crystal, symmetry, case, theory, remark, result, expt.
AgAuF5, C2/c, -, r²SCAN+rVV10, -, bulk over shear modulus 2.99; longitudinal sound speed 2.72 km/s; transverse sound speed 1.31 km/s; mean sound speed 1.47 km/s; Debye temperature 185 K; minimum lattice thermal conductivity 0.53 W/(m K), -
Ta3Mo5, Imm2, -, HISS, -, volume 16.2 Å³/atom, -
CsAcSSe, R3m, -, sX-LDA, -, mean electron mass 0.56 m_e, -
Li4Ba3Sn8, C2/m, -, HSE06 + SOC, -, undoped Seebeck coefficient with scattering by density of states (300 K) -7 μV/K; undoped Seebeck coefficient with scattering by density of states (600 K) -10 μV/K; undoped Seebeck coefficient with scattering by density of states (900 K) -13 μV/K, -
CaPd2F6, C2/c, negative charge carriers (e⁻), r²SCAN + SOC, "The undoped crystal's own electrons and holes change the coefficient by 10 μV/K or more up to 10¹⁸ per cm³ at 600 K and up to 10¹⁹ at 900 K, and the second set's often at heavier doping and lower temperature too. Those values, of which some even have their sign reversed, hang on the gap, and on giving electrons and holes the same relaxation time. r2SCAN usually makes a gap too narrow. HSE06 gives these bands a gap of 2.71 eV", highest power factor over relaxation time (300 K) 12 ×10¹⁰ W/(m K² s); highest power factor over relaxation time (600 K) 23 ×10¹⁰ W/(m K² s); highest power factor over relaxation time (900 K) 28 ×10¹⁰ W/(m K² s), -
SrLaFeVO6, P1, -, r²SCAN+U, -, gap slope with pressure -11.8 meV/GPa; calculated gap slope with log volume 2.07 eV; calculated least direct gap slope with log volume 1.96 eV; log moment slope with log volume 0.15; hydrostatic bulk modulus 175 GPa, -
AgMg2AlS4, I-42m, -, r²SCAN + SOC, -, valence spin splitting 20 meV; conduction spin splitting 0.00 meV, -
Li3MnSbO6, C2, -, r²SCAN+U, -, nearest neighbours (Mn–O) 1.89 Å; nearest neighbours (Sb–O) 1.98 Å; nearest neighbours (Li–O) 2.00 Å, -
MnCo5Ge3, P63/mcm, -, r²SCAN, -, quadrupole coupling size (Ge) 38.2 MHz; highest NQR line (Ge) 6.33 MHz, -
ScPtNiSn, F-43m, -, HSE, -, calculated band gap 0.00 eV, -
BiIn3Te2, I4/mmm, "(001) surface, ending in Te over In", r²SCAN+rVV10, -, work function 4.34 eV, -
UGa3, Pm-3m, -, DFT-LDA, -, density of states within about 0.4 eV of the Fermi level 1.343 states/eV per atom; largest spin moment on one atom 1.694 μB, "ordered moment = 0.9 μB (for U, magnetically ordered state)"
ferroelectric sodium nitrite, -, -, r²SCAN, -, calculated band gap 2.86 eV, "optical gap = 3.14 eV (293.15 K, optical absorption edge)"
NaBiHf2O6, Imm2, -, evGW0, -, calculated band gap 4.86 eV, -
Ta5Se2, I4/mmm, -, r²SCAN+rVV10, -, wavelength (dip in reflectance) 410 nm; reflectance (dip in reflectance) 38 %, -
Y2ScP3, P-3m1, -, r²SCAN, -, permittivity at 633 nm (ε1) 8.0; permittivity at 633 nm (ε2) 11, -